Calculated properties

Heusler TiCo$_2$Sn by r²SCAN -> formation energy -0.4 eV/atom [measured: formation enthalpy = -154 kJ/mol (powder, 298 K, high-temperature direct synthesis calorimetry)]